hybrid DFT (HSE06) predicts that Ti3NbN in Pm-3m (on the lattice of Hf3NbN) has a theoretical bandgap energy of 0.00 eV.

optB88-vdW gives C8H7BrO2Ru in P-1 (at 6 GPa) a theoretical bandgap energy of 2.41 eV.

hybrid DFT (HSE06) gives orthorhombic Co2(TeO3)F2 in Pnma, #62 a theoretical bandgap energy of 4.40 eV.

DFT (r2SCAN) predicts that rhombohedral La2CoGe (lanthanum cobalt germanide) in R3m, #160 has a theoretical bandgap energy of 0.00 eV.

hybrid DFT (HSE06) gives monoclinic LaGaSe2 (lanthanum gallium selenide) in Pm, #6 a theoretical bandgap energy of 0.93 eV.

hybrid DFT (HSE06) predicts that tetragonal Sr2MnPtO6 (strontium manganese platinum oxide) in I4/m, #87 has a theoretical bandgap energy of 0.18 eV.

DFT (PBEsol) predicts that TaAs in I41md (at 4 GPa) has a theoretical bandgap energy of 0.00 eV.

hybrid DFT (HSE06) predicts that orthorhombic In3Al3SiS8 in P222, #16 has a theoretical bandgap energy of 1.03 eV.

rVV10 predicts that 3R-MoSe2 in R3m (-2% uniaxial strain along [11-20]) has a theoretical bandgap energy of 0.82 eV. In experiments on MoSe2 (R3m), the optical gap is 1.54 eV (nanostructure, 1 layer, photoluminescence).

r2SCAN+rVV10 predicts that NbAlCo in P63/mmc (on the lattice of NbRuCo) has a theoretical bandgap energy of 0.00 eV.

hybrid DFT (HSE06) gives C16H6O10Ti2 in I4122 a theoretical bandgap energy of 3.43 eV.

hybrid DFT (HSE06) predicts that orthorhombic Ta2MoW3 intermetallic in Cmmm, #65 has a theoretical bandgap energy of 0.00 eV.

hybrid DFT (HSE06) predicts that cubic (NH4)2B12H12 in Fm-3, #202 has a theoretical bandgap energy of 7.03 eV.

hybrid DFT (HSE06) gives trigonal AlSiO3 in P-31m, #162 a theoretical bandgap energy of 6.83 eV.

hybrid DFT (HSE06) predicts that rhombohedral Na4ZnNp3N8 (sodium zinc neptunium nitride) in R-3m, #166 has a theoretical bandgap energy of 1.93 eV.

hybrid DFT (HSE06) gives rhombohedral La3O3Se in R-3, #148 a theoretical bandgap energy of 0.71 eV.